DFT results

At the r²SCAN level, TlZrF6 (space group Fm-3m, no. 225) shows a calculated smallest direct band-gap energy Eg,dir of 0.75 eV.
According to HSE06, AgAsS2 (space group Cc, no. 9) has a calculated smallest direct band-gap energy Eg,dir of 1.57 eV. Experiment gives AgAsS2 (phase not stated) a smallest direct gap of 2.14 eV (293 K, photoconductivity spectral maximum).
At the r2SCAN+rVV10 level, thallium indium disulfide (space group Fd-3m, no. 227) shows a calculated smallest direct band-gap energy Eg,dir of 1.07 eV. As measured, TlInS2 (monoclinic layered, C2/c) has a smallest direct gap of 2.28 eV (300 K, optical measurements).
At the HSE06 level, rubidium hexafluorobismuthate (space group R-3, no. 148) shows a calculated smallest direct band-gap energy Eg,dir of 5.57 eV, a mass per unit volume of 4.61 g/cm3 and an energy above the lowest-energy combination of other phases of -154 meV atom⁻¹.
At the HSE06 level, Y2Se3 (space group Cmcm) shows a calculated smallest direct band-gap energy Eg,dir of 1.60 eV.
At the HSE06 level, HgIn2Se2 (space group P-6m2, no. 187) shows a calculated smallest direct band-gap energy Eg,dir of 1.28 eV.
At the HSE06 level, metaboric acid (space group Cc, no. 9) shows a calculated smallest direct band-gap energy Eg,dir of 9.46 eV.
At the HSE06 level, Rb2U2O7 (space group P21/c) shows a calculated smallest direct band-gap energy Eg,dir of 3.64 eV and a calculated band gap including spin-orbit coupling of 3.14 eV.
According to HSE06, magnesium orthosilicate (space group Cmc2_1, no. 36) has a calculated smallest direct band-gap energy Eg,dir of 6.75 eV. Experiment gives Mg2SiO4 (forsterite, olivine, Pnma) a band gap of 8.8 eV (approximate).
According to r2SCAN+rVV10, caesium sulfide (space group P4_2/mnm, no. 136) (non-spin-polarized) has a calculated smallest direct band-gap energy Eg,dir of 1.35 eV.
According to HSE06, gold(I) sulfate (space group C222, no. 21) has a calculated smallest direct band-gap energy Eg,dir of 2.13 eV.
According to HSE06, Zn2GeSe4 (space group I-42m, no. 121) has a calculated smallest direct band-gap energy Eg,dir of 2.55 eV, a mass per unit volume of 4.94 g/cm3 and an energy above the lowest-energy combination of other phases of 20 meV atom⁻¹.
According to r²SCAN, rubidium ozonide (space group P2_1, no. 4) has a calculated smallest direct band-gap energy Eg,dir of 1.77 eV.
At the HSE06 level, CsGaF3 (space group P-3m1) shows a calculated smallest direct band-gap energy Eg,dir of 6.42 eV.
According to HSE06, zinc aluminum telluride (space group I-42m, no. 121) has a calculated smallest direct band-gap energy Eg,dir of 2.25 eV.
At the r2SCAN+U level, Li3Ni4O8 (space group P-1, no. 2) shows a calculated smallest direct band-gap energy Eg,dir of 0.88 eV.
At the HSE06 level, wurtzite MnO (space group P63mc) shows a calculated smallest direct band-gap energy Eg,dir of 2.01 eV and a mass per unit volume of 4.46 g/cm3. In experiments on MnO (manganosite, Fm-3m), the density is 5.4 g/cm³.
According to HSE06, K2Pb2O3 (space group I2_13, no. 199) has a calculated smallest direct band-gap energy Eg,dir of 2.45 eV.
At the HSE06 level, Cs2KBi (space group P6_3/mmc, no. 194) shows a calculated smallest direct band-gap energy Eg,dir of 0.62 eV.
According to r2SCAN+rVV10, Pb2InS2Cl (space group P3m1, no. 156) has a calculated smallest direct band-gap energy Eg,dir of 0.74 eV.
At the HSE06 level, FePSe (space group P21212) shows a calculated smallest direct band-gap energy Eg,dir of 1.78 eV.
At the HSE06 level, Rb2Ag2SiS4 (space group Fddd) shows a calculated smallest direct band-gap energy Eg,dir of 3.51 eV.
According to r2SCAN+rVV10, InTeBr (space group P21/c) has a calculated smallest direct band-gap energy Eg,dir of 2.08 eV.
According to HSE06, Na3BO3 (space group Pmmn) has a calculated smallest direct band-gap energy Eg,dir of 4.95 eV.
At the HSE06 level, SrSb2O4 (space group C2/c, no. 15) shows a calculated smallest direct band-gap energy Eg,dir of 3.30 eV.
According to HSE06, LiBeN (space group Pnma, no. 62) has a calculated smallest direct band-gap energy Eg,dir of 4.11 eV, a mass per unit volume of 2.43 g/cm3 and an energy above the lowest-energy combination of other phases of 88 meV atom⁻¹.
At the r²SCAN level, NaSiBO4 (space group I-4, no. 82) shows a calculated smallest direct band-gap energy Eg,dir of 6.65 eV.
At the HSE06 level, LaAcAl2O6 (space group Fm-3m) shows a calculated smallest direct band-gap energy Eg,dir of 5.18 eV and a calculated band gap including spin-orbit coupling of 5.04 eV.
At the PBE level, cesium hexafluorobismuthate (space group R-3, no. 148) shows a calculated smallest direct band-gap energy Eg,dir of 3.03 eV.
According to r2SCAN+U, PbMnF6 (space group R-3m, no. 166) has a calculated smallest direct band-gap energy Eg,dir of 3.43 eV.
According to HSE06, RbFeSe2 (space group C2/c, no. 15) has a calculated smallest direct band-gap energy Eg,dir of 2.31 eV.
At the r2SCAN+rVV10 level, Na2PtSe2 (space group Immm, no. 71) shows a calculated smallest direct band-gap energy Eg,dir of 1.43 eV.